Calculated properties

Sr2Fe2O5 (space group Pbcm), +1.6% uniaxial strain along [010] by SevenNet-0 (machine-learned potential) => volume per atom 14.2 Å3/atom; vs lab value: unstrained Sr2Fe2O5 (Ima2): volume = 13.57 Å³/atom (diffraction)
Hf8TlIn2PbB6N2 (space group P3m1) by r²SCAN => volume per atom 14.8 Å3/atom
rhombohedral KSmTe2 (space group R-3m) by GGA-PBEsol => volume per atom 36.1 Å3/atom
tetragonal La2Ir3AlSi4 (space group P-4m2), external pressure of 1.5 GPa by GGA-PBEsol => volume per atom 17.5 Å3/atom
orthorhombic NiGe (space group Cmcm) by r²SCAN => volume per atom 13.0 Å3/atom; vs lab value: NiGe (Pnma): volume = 13.40 Å³/atom (diffraction)
monoclinic Ca3Hf2ZrN6 (space group C2/m) by r²SCAN => volume per atom 13.1 Å3/atom
monoclinic In4GaAlAs6 (space group Cm), -0.8% (001) biaxial strain by GGA-PBEsol => volume per atom 26.1 Å3/atom
tetragonal Fe4Pt5Cu (space group P4/mmm) by r²SCAN => volume per atom 13.8 Å3/atom